Compound & Symmetry & System & Method & Remark & Result & expt. \\
\hline
Tb$_{5}$Ag$_{2}$Sb & I4/mcm & - & r2SCAN+rVV10 & - & ω$_{p}$,min over all directions 2.23 eV; ω$_{p}$ (maximum over directions) 2.24 eV; unscreened plasma frequency along a 2.24 eV; ħω_p,b 2.24 eV; ω$_{p}$,c 2.23 eV; rms Fermi velocity 2.44 10⁵ m/s & - \\
ZrTi$_{6}$Sb$_{6}$ & P6/mmm & 121Sb Mössbauer parameters & r2SCAN & - & average Mössbauer isomer shift (IS) referenced to InSb 1.06 mm/s & - \\
A15 V$_{3}$Au & Pm$\bar{3}$n & -1.2% equibiaxial strain in (001) & PBEsol & - & volume 13.7 Å³/atom & unstrained V3Au (Pm-3m): volume = 15.57 Å³/atom (diffraction) \\
YBiIrSe$_{5}$ & C2/m & - & r2SCAN+rVV10 & - & ΔH$_{f}$ -0.93 eV per atom & - \\
MgFeP4O12 & C2/c & - & HSE06 & - & computed E$_{g}$ (direct) 4.49 eV & - \\
AgMnAuO4 & Imma & - & r2SCAN+U & - & V$_{zz}$(Ag) 12.8 ×10²¹ V/m²; η of the EFG at Ag 0.20; V$_{zz}$(Mn) 8.28 ×10²¹ V/m²; Mn quadrupolar coupling magnitude 66.0 MHz; highest NQR transition frequency for Mn 19.7 MHz & - \\
AlVSiBO$_{6}$ & P2$_{1}$/c & double counting: following, bands: r2scan, kelvin: 600 & r2SCAN+DMFT at 600 K, paramagnetic & - & E$_{g}$ (DMFT, paramagnetic) 5.4 eV; largest screened local moment along one axis from paramagnetic DMFT 2.97 Bohr magnetons; largest equal-time local moment along one axis in DMFT 3.02 Bohr magnetons & - \\
YbHg(110) (Pm$\bar{3}$m) grown on Cu(110) (Fm$\bar{3}$m), lattice match 2 & - & - & r2SCAN+rVV10 & - & work of separation (WoS) 2.72 J/m2; shortest interatomic distance across the interface 2.67 Å; ΔΦ (YbHg relative to Cu) -1.07 eV & - \\
amorphous Fe$_{34}$Co$_{28}$Si$_{14}$P$_{24}$ (at.%) & - & - & r2SCAN & a learned potential made the glass & dens. 6.82 g cm⁻³ & - \\
Fm-3m Al(100) on Cmc21 WP2(010) & - & - & r2SCAN+rVV10 & - & work of separation (WoS) 1.67 J/m2; shortest interatomic distance across the interface 2.35 Å; ΔΦ (Al relative to WP$_{2}$) -0.753 eV & - \\
beta-BaZn$_{2}$P$_{2}$ & - & - & r2SCAN & - & elongation of the Wulff polyhedron 1; flatness of the equilibrium crystal shape 1.308; mean specific surface energy of the Wulff polyhedron 0.55 J/m2; 5 nm particle formation energy -0.720 eV per atom; sphericity of the equilibrium crystal shape 0.87 & - \\
Ir2ZnB & Cmcm & - & r2SCAN & - & average QTAIM charge of Ir -0.43 e; average QTAIM charge of Zn 0.58 e; average QTAIM charge of B 0.29 e & - \\
Hf$_{6}$C$_{3}$N & C2 & - & r2SCAN & - & ΔH$_{f}$ -1.09 eV per atom & - \\
anatase TiO2 & I41/amd & La on Ti's site & r2SCAN with HSE06 band edges & - & zero-phonon energy for electron capture at a centre of charge 0 2.57 eV; relaxation energy for electron capture in charge state 0 1.38 eV; average phonon energy for electron capture in charge state 0 52 meV; lower-bound Huang-Rhys factor for capture of an electron by the defect with charge 0 26.5; classical CC-diagram barrier to nonradiative electron trapping by a defect of charge 0 0.26 eV; emission peak energy for radiative electron capture in charge state 0 1.19 eV & - \\
PrHg(110) (Pm$\bar{3}$m) grown on RbF(100) (Fm$\bar{3}$m) & - & - & r2SCAN+rVV10 & - & shortest interatomic distance across the interface 2.41 Å; dipole potential step across the interface 3.47 eV & - \\
FeSnF$_{4}$ & C2/c & - & r2SCAN+U & - & volume 14.3 Å³/atom & - \\
Sc$_{2}$ZnAl$_{3}$ & R$\bar{3}$m & - & r2SCAN & - & modulus of rigidity (G) 73.3 GPa; Young's modulus 174 GPa; Poisson ratio (ν) 0.19; mass per unit volume 3.72 g cm⁻³; incompressibility K 93.8 GPa; elastic anisotropy (universal index) 0.02 & - \\
Sr$_{2}$NiZn$_{3}$Ge$_{4}$ & P$\bar{4}$m2 & - & r2SCAN & - & Ni–Ge nearest-neighbor distance 2.50 Å; Zn–Ge nearest-neighbor distance 2.50 Å; Sr–Zn nearest-neighbor distance 3.30 Å & - \\
Ba$_{8}$In$_{6}$O$_{17}$ & C2/m & (010)-oriented surface & r2SCAN & - & surface ionization energy 3.10 eV & - \\
amorphous ZnO-SnO$_{2}$ (molar ratio 53:47) & - & - & r2SCAN+rVV10 & a learned potential made the glass & specific heat capacity in the harmonic approximation at 500 K 0.488 J/g·K; specific heat capacity in the harmonic approximation at 600 K 0.503 J/g·K & - \\
indium(I) selenide & P$\bar{3}$m1 & - & r2SCAN+rVV10 & - & modulus of rigidity (G) 18 GPa; Young's modulus 47 GPa & - \\
SrScAl$_{4}$ & F$\bar{4}$3m & - & r2SCAN & - & L* 83; color coordinate a* -2; b* 3; CIELAB chroma C* 3 & - \\
Nb$_{3}$Ga$_{2}$–Ga$_{2}$AsSb(110) interface & - & - & r2SCAN & - & energy per unit interface area 1.05 J/m2 & - \\
In$_{2}$Ga$_{5}$P$_{7}$ & R3m & - & MACE-MPA-0+D3(BJ) (machine-learned potential) & without LO-TO splitting & highest Γ-point phonon frequency 374 cm-1 & - \\
Mo$_{5}$Ag$_{2}$ & I4/mmm & In$_{\mathrm{Ag}}$ center, sublattice concentration 1/10 & MACE-MPA-0 (machine-learned potential) & - & substitution energy E$_{sub}$ -0.71 eV & - \\
K$_{3}$TlPa$_{2}$Se$_{6}$ & C2/m & - & r2SCAN+rVV10 & - & Pa–Se nearest-neighbor distance 2.71 Å; K–Se nearest-neighbor distance 3.16 Å; Tl–Se nearest-neighbor distance 3.20 Å & - \\
rhombohedral Hg8 Mg7 S8 Se8 Tc1 & R3m, no. 160 & - & r2SCAN+rVV10 & - & modulus of rigidity (G) 14 GPa; Young's modulus 39 GPa & - \\
wurtzite magnesium selenide & P6$_{3}$mc & As$_{\mathrm{Se}}$ center & r2SCAN+rVV10 with HSE06 band edges & - & number of unpaired electrons in the +3 charge state 0.00; number of unpaired electrons in the +2 charge state 1; number of unpaired electrons in the +1 charge state 0.00; number of unpaired electrons in the 0 charge state 1; number of unpaired electrons in the -1 charge state 0.00 & - \\
Ca$_{4}$RhZn$_{3}$ & Pmm2 & - & r2SCAN & - & V$_{zz}$(Rh) 2.73 ×10²¹ V/m²; η of the EFG at Rh 0.66 & - \\
BaCa$_{2}$In$_{6}$O$_{12}$ & P$\bar{6}$ & - & r2SCAN & signs depend on the cell's orientation & EO coefficient r22 0.26 pm/V; EO coefficient r11 -0.08 pm/V & - \\
Ni$_{2}$AgCu$_{3}$ & P4/mmm & - & EAM (force field) & doubtful: it relaxed to a cell whose proportions differ from the given one's by over 8% & frequency of the lowest Γ-point optical mode (negative values denote imaginary frequencies) 65.19 cm-1 & - \\
Rb2MgHg3F12 & R-3m & - & r2SCAN & - & mean-field transition temperature T$_{MF}$ 320 K; T$_{CW}$ 219 K; spin wave (SW) bandwidth W$_{SW}$ 1550 meV & - \\